r²SCAN with spin-orbit coupling gives defect chalcopyrite In2HgTe4 a fraction of the CBM spin texture along a single axis (r2SCAN) of 50 %, a conduction-band-edge spin splitting calculated with r²SCAN of 0.000 meV, a r²SCAN spin-splitting energy ΔE at the VBM of 0.000 meV, a Δ_SO (r2SCAN+SOC) of 0.802 eV and an α_R (CBM, r2SCAN) of 0.26 eV Å.
r²SCAN+rVV10 predicts that NbPdBiO5 [Pm, #6] has a Fröhlich polaron coupling constant α_e of conduction-band electrons of 1.42, a Fröhlich polaron binding energy for electrons of 84.8 meV, a dimensionless Fröhlich parameter α (holes) of 2.97, a Fröhlich polaron binding energy for holes of 184.1 meV, a ⟨ħω_LO⟩ of 57 meV and a total (electronic + ionic) dielectric constant used for polaron modeling of 22.2.
GGA-PBEsol gives AlCuRh [F-43m, #216] a C44 of 5.94 GPa, a direction-averaged Drude plasma frequency of 5.375 eV, a direction-averaged ρλ of 10.97 10⁻¹⁶ Ω m², a Poisson's ratio ν_H in the Hill approximation of 0.479, a longitudinal wave velocity of the polycrystalline aggregate of 4.714 km/s and a speed of sound (shear waves, polycrystal) of 0.947 km/s.
r²SCAN predicts that CoScGe [P-62m, #189] (remark: the magnetic order is undecided) has a largest site-resolved magnetic moment of 1.50 μ_B, a saturation magnetization of 0.00 T, a magnitude of the spin polarisation P at the Fermi energy of 0.0 % and a min(E_non-FM) − E_FM of -36 meV per magnetic atom.
r²SCAN predicts that rock-salt ZrN [Fm-3m] has a phonon-limited resistivity at room temperature along the most conductive direction (r2SCAN) of 14.45 μΩ-cm, a resistivity ratio of the least conductive to the most conductive direction at the r2SCAN level of 1, a Ziman resistivity ρ_e-ph at T = 77 K (r²SCAN) of 1.39 μΩ-cm, a temperature coefficient of the phonon-limited resistivity at room temperature in r2SCAN of 0.42 % per K, a Drude mean free time of electrons at room temperature from the r2SCAN functional of 4.3 fs and an intraband plasma energy at the r2SCAN level of 8.90 eV. In the lab, ZrN (Fm-3m) shows a plasma energy of 8.08 eV (film, Drude-Lorentz fit to a published dielectric function).
r²SCAN predicts that Lu2BaO4 [Cmcm, #63] has a density of 8.72 g cm⁻³, an energy relative to competing phases of 45 meV per atom and a cohesive energy of 6.68 eV atom⁻¹.
r²SCAN+rVV10 predicts that CsSbI6 [C2/c, #15] has a density of 4.94 g cm⁻³, an energy relative to competing phases of 75 meV per atom and a cohesive energy of 2.13 eV atom⁻¹.
GGA-PBEsol gives VNbC2 [P-6m2] an electron-phonon resistivity at 300 K of 24.2 μΩ-cm.
GGA-PBEsol gives Al [Fm-3m, #225] (under an applied pressure of 12 GPa) an electron-phonon resistivity at 300 K of 1.6 μΩ-cm. When Al (Fm-3m) at ambient pressure is measured, the resistivity is 2.8 μΩ cm (bulk value).
r²SCAN+U, averaged at 300 K gives LiMnIO6 [R3] an average hole effective mass of 5.30 mₑ.
GW (G₀W₀@PBEsol) gives ZnLiN [F-43m, #216] (under an applied pressure of 5 GPa) a calculated minimum direct band gap of 1.756 eV. In experiments on ZnLiN (F-43m) at ambient pressure, the band gap is 1.91 eV (at an unstated temperature).
r²SCAN predicts that PtAgW2 [Pmm2, #25] (remark: without LO-TO splitting) has an ω_max(Γ) of 207 cm⁻¹.
HSE gives BaCa2TiO5 [Immm] a calculated bandgap of 4.25 eV.
Boltzmann equation in PET-OMat, on a structure that the potential relaxed and DFT didn't gives Dy4Ge3S12 [R3c, #161] (temperature: 300) a proportion of lattice thermal conductivity due to interband phonon tunnelling at room temperature (Boltzmann transport, machine-learned interatomic potential) of 55 %, a four-phonon scattering fraction for heat-carrying phonons at room temperature (BTE, MLIP) of 14 % and a phonon mean free path at 50% cumulative lattice thermal conductivity at room temperature (BTE, machine-learning potential) of 2.3 nm.
r²SCAN predicts that a (11-20)-oriented ordered Ba0.5Sr0.5O surface [R-3m, #166] (5.7 Å thin film) has a calculated minimum direct band gap of 1.387 eV.
GGA-PBE gives SrMoS4 [I41/a] a m_e* of 0.85 mₑ.
rev-vdW-DF2 gives Ge2As2Te5 [P-3m1, #164] (biaxial ε_∥ = +1.6%, (0001) plane) (remark: doubtful: the gap is so narrow that the bands may be inverted) a harmonic mean of the directional hole effective masses of 0.082 mₑ.
HSE gives RhCu2LiCl6 [C2, #5] a calculated bandgap of 2.38 eV.
BLYP gives AlTi2C MAX phase [P63/mmc, #194] a density of states within about 0.2 eV of the Fermi energy of 0.367 states/eV per atom.
r²SCAN gives corundum-type In2O3 a total (electronic + ionic) dielectric constant of 12.1.
r²SCAN predicts that TiN [P63/mmc, #194] has a density of 5.42 g cm⁻³, a cohesive energy of 6.64 eV atom⁻¹ and a D(E_F) of 0.46 per eV per atom. When TiN (NaCl type, Fm-3m) is measured, the cohesive energy is 6.62 eV per atom. When TiN (cubic (fcc), Fm-3m) is measured, the density is 5.4 g/cm³.
SevenNet-l3i5 (machine-learned potential) predicts that TiZr2HfN4 [I-4m2, #119] has a C44 of 100.8 GPa, a Poisson's ratio ν_H in the Hill approximation of 0.287, a longitudinal wave velocity of the polycrystalline aggregate of 7.170 km/s, a speed of sound (shear waves, polycrystal) of 3.916 km/s and a Debye characteristic temperature from elastic data of 575.5 K.
r²SCAN+rVV10 gives Ba4Sb2O [I4mm, #107] a lowest zone-center optical phonon frequency of 52 cm⁻¹, a highest optical phonon frequency for q → 0 including the nonanalytic term of 260 cm⁻¹ and a mean polar phonon frequency of 86 cm⁻¹.
PBEsol+DMFT at 600 K with a fixed double counting, paramagnetic predicts that VScH4 [P4/mmm, #123] (double counting: fixed, kelvin: 600) has a DMFT spectral gap in the paramagnetic state of 0.0 eV, a DFT+DMFT mass enhancement factor of 1.9, a Sommerfeld constant per formula unit calculated within DMFT of 14.5 mJ/(mol K²), a largest long-time local moment (z component, paramagnetic DMFT) of 0.9 μ_B and a maximum instantaneous local moment along a single axis (DMFT) of 2.03 μ_B.